Calculated properties

At the r2SCAN+rVV10 level, barium manganese selenide (Ba₂MnSe₃) [Pnma] shows a K0 of 42 GPa. According to r2SCAN+U, zinc cobalt oxide (Zn₂CoO₄) [P4₁22] has an electron density-of-states effective mass of 8.9 mₑ, an effective conduction band density of states (300 K) of 6.6e+20 per cm³, a spacing of the two lowest conduction bands in the spin channel of the CBM of 0.00 eV, an effective mass of a hole (m*h) of 1.9 mₑ, a hole density-of-states effective mass of 4.6 mₑ and an effective valence band density of states (300 K) of 2.5e+20 per cm³. According to r2SCAN, Ag7PdF12 [R-3] has a closest Pd–F contact distance of 1.95 angstrom and a closest Ag–F contact distance of 2.17 angstrom. According to a learned potential, on slabs that it relaxed and DFT didn't, calcium lanthanum silicide (Ca₂La₃Si₃) [P6₃/mcm] (face: (0 0 1)) has an area-weighted surface energy of the Wulff shape (MLIP-relaxed slabs, no DFT relaxation) of 1.03 J/m², a fractional contribution of the dominant facet family to the Wulff surface area, using MLFF-relaxed rather than DFT-relaxed slabs of 26 %, a flatness of the Wulff polyhedron based on surface slabs relaxed only with a machine-learned force field of 1.2, an equilibrium morphology elongation (slabs optimised with an ML potential, not with DFT) of 1, a Wulff particle sphericity Ψ (surface slabs relaxed by a machine-learning force field, not DFT) of 0.97 and a Wulff area fraction of {001} from slabs relaxed with a machine-learned potential and not with DFT of 7 %. At the r2SCAN+rVV10 level, Cs2SrMnI5Br [I4mm] (remark: doubtful: the cell and its end members may not have kept one structure) shows a Cs₂SrMnBr₆–Cs₂SrMnI₆ mixing energy (Fm3̄m endmembers as reference) of 2.966 meV/atom. At the HSE06 level, BaZn2N2 [P-3m1] shows a calculated direct gap Eg,dir of 1.810 eV. According to r2SCAN, Fr3AmSb2O6 [P-3m1] has a magnetic moment on the americium atom of 5.48 μ_B. At the r2SCAN level, Ag₂TiSeTe₂ [Cmc2₁] (with the lattice vectors of Ag₂SnSeTe₂) shows a calculated direct gap Eg,dir of 0.510 eV. At the LDA level, the La-Sc-Cu compound LaScCu₂ [P4/mmm] (with the lattice vectors of LaScZn₂) shows a density of states within about 0.2 eV of the Fermi energy of 1.032 states/eV per atom and a Fermi-surface average of vF of 3.362 10⁵ m/s. According to PBEsol, vanadium palladium telluride (VPd₅Te) [P4/mmm] (uniaxial [001] strain of -0.75%) has a lattice constant a of 3.892 angstrom, a lattice constant c of 7.566 angstrom, a mass per unit volume of 10.30 g/cm³, an avg. NN distance rNN of 2.713 angstrom, a minimum first-shell coordination distance d_min of V of 2.714 angstrom and a longest center-to-vertex distance in the V coordination polyhedron of 2.752 angstrom. Experimentally, FeB4 (Pnnm) has a bulk modulus of 252 GPa (orthorhombic Pnnm, 300 K, single crystal X-ray diffraction in diamond anvil cell). At the r2SCAN level, FeB4 [Pnnm] shows a pressure coefficient of the highest-frequency mode of 3.8 cm-1/GPa, a mode Grüneisen parameter γ(ω_max) of 1.09, a minimum mode Grüneisen parameter for frequencies at or above 50 cm-1 of 0.63 and an elastic bulk modulus of 275 GPa. At the r2SCAN+rVV10 level, C₁₃H₁₀IN₃O₇ [P1̄] shows an electric field gradient (EFG) Vzz at iodine nuclei of 109 ×10²¹ V/m², a ηQ(I) of 0.03, an I NQCC (absolute value) of 1820 MHz and a highest NQR transition frequency for I of 546 MHz. According to r2SCAN+rVV10, the Ca-Y-Rh compound Ca₂YRh [Amm2] has an electric field gradient (EFG) Vzz at yttrium nuclei of 8.53 ×10²¹ V/m², a ηQ(Y) of 0.38, an electric field gradient (EFG) Vzz at rhodium nuclei of -5.46 ×10²¹ V/m² and a ηQ(Rh) of 0.46. At the r2SCAN level, the Li-Rh-In compound Li₄RhIn [P2₁/m] shows an optical reflectivity R at 450 nm of 57 %, an optical reflectivity R at 550 nm of 59 %, an optical reflectivity R at 633 nm of 64 % and an optical reflectivity R at 650 nm of 64 %. According to r2SCAN, barium manganese iridium phosphide (BaMnIrP₂) [I4̄m2] has an avg. Bader vol. (Ba) of 25.7 Å^3, an avg. Bader vol. (Mn) of 11.2 Å^3, an avg. Bader vol. (Ir) of 20.6 Å^3 and an avg. Bader vol. (P) of 21.1 Å^3. At the r2SCAN+rVV10 level, C₁₆H₃₀NiO₆ [P1̄] shows an E_f of -0.4 eV per atom.